Computed values

crystal	symmetry	case	method	remark	result	experiment
PbLaO₂Cl	Cmcm	-	DFT-HSE06	-	computed least direct gap 4.59 eV	-
rubidium calcium tribromide (RbCaBr₃)	Pnma	-	r²SCAN+rVV10	-	computed least direct gap 5.39 eV	-
K₄MgAs₂	R3̄m	-	DFT-HSE06	-	computed least direct gap 1.14 eV	-
Be₂B₂O₅	Ima2	-	DFT-r2SCAN	-	computed least direct gap 6.03 eV	-
dilithium telluride (Li₂Te)	P4/nmm	-	HSEsol	-	computed least direct gap 3.07 eV; density 3.77 g/cm³; energy above competing phases 51 meV/atom	Li2Te (fluorite, Fm-3m): density = 3.39 g/cm³ (X-ray)
Pb2ZnF6	I4/mmm	-	DFT-HSE06	-	computed least direct gap 6.20 eV	-
magnesium thioindate (MgIn₂S₄)	P3m1	-	DFT-HSE06	-	computed least direct gap 0.65 eV	-
tungsten sulfide tetrachloride (WSCl₄)	I4	-	DFT-HSE06	-	computed least direct gap 3.01 eV	-
BaSO4	Fm-3m	-	DFT-HSE06	-	computed least direct gap 5.09 eV; density 3.63 g/cm³; energy above competing phases 295 meV/atom	BaSO4 (rhombic, Pnma): density = 4.5 g/cm³
NaGeP	R3m	-	DFT-HSE06	-	computed least direct gap 2.14 eV	-
CsYMo₂O₈	P2/c	-	DFT-HSE06	-	computed least direct gap 5.19 eV; density 4.52 g/cm³; energy above competing phases 25 meV/atom	-
PN	Pnma	-	DFT-HSE06	-	computed least direct gap 2.69 eV; density 2.42 g/cm³; energy above competing phases 241 meV/atom	-
natisite-type Na₂TiGeO₅	-	-	DFT-HSE06	-	computed least direct gap 5.51 eV	-
Cs₂Na₃TaO₅	C2/c	-	DFT-HSE06	-	computed least direct gap 4.95 eV; computed band gap with spin-orbit coupling 4.93 eV	-
LiSbS₂	C2/c	-	DFT-HSE06	-	computed least direct gap 1.02 eV; density 3.73 g/cm³; energy above competing phases 20 meV/atom	-
Pd₂Se₃Cl	P1̄	-	DFT-HSE06	-	computed least direct gap 1.57 eV	-
Fe2O3	C2/c	-	HSE06+D3	-	computed least direct gap 3.39 eV; density 4.92 g/cm³	Fe2O3 (corundum, R-3c): smallest direct gap = 2.58 eV (photoelectrochemical spectral response); Fe2O3 (α (hematite), R-3c): density = 5.26 g/cm³
TlBI₄	I4̄2m	-	DFT-HSE06	-	computed least direct gap 3.47 eV	-
Ca₂PCl	R3̄m	-	DFT-r2SCAN	-	computed least direct gap 2.11 eV	-
antimony chloride oxide (SbOCl)	C2/m	-	HSE06+D3	-	computed least direct gap 3.50 eV; density 4.58 g/cm³; energy above competing phases 9 meV/atom	SbOCl (P21/c): density = 4.31 g/cm³ (directly measured density)
Li₁₀Ti₃Si₂O₁₅	Cmc2₁	-	DFT-r2SCAN	-	computed least direct gap 4.58 eV	-
lead(II) metavanadate (PbV₂O₆)	P3̄1m	-	DFT-HSE06	-	computed least direct gap 1.64 eV	PbV2O6 (Pnma): band gap = 2.6 eV
Nd₃AgSnS₇	P6₃	nonmagnetic calculation	DFT-r2SCAN	4f levels left out	computed least direct gap 2.37 eV	-
HfO(OH)Cl	P21/m	-	DFT-HSE06	-	computed least direct gap 5.78 eV; density 6.21 g/cm³	-
sodium lutetium tetrafluoride (NaLuF₄)	I4₁/amd	-	DFT-HSE06	-	computed least direct gap 9.06 eV	-
ordered TeI₀.₅Br₀.₅	C2/m	-	HSE06+D3	-	computed least direct gap 1.46 eV; density 5.82 g/cm³	-
lithium metagermanate (Li₂GeO₃)	P2₁/c	-	DFT-r2SCAN	-	computed least direct gap 4.46 eV	Li2GeO3 (Cmc21): optical gap = 6.0 eV
anti-K2NiF4-type Ba₄As₂O	-	-	DFT-HSE06	-	computed least direct gap 1.25 eV; density 5.16 g/cm³	-
Rb₂PtAs₂	Cmcm	-	DFT-HSE06	-	computed least direct gap 1.21 eV	-
Cu₂ZrSeS₂	Pmma	-	DFT-HSE06	-	computed least direct gap 0.79 eV; density 5.20 g/cm³; energy above competing phases 44 meV/atom	-
Fr₂Se₂	P6̄2m	-	DFT-HSE06	-	computed least direct gap 2.01 eV	-
Li₂MgSnS₄	P2/m	-	DFT-r2SCAN	-	computed least direct gap 1.17 eV	-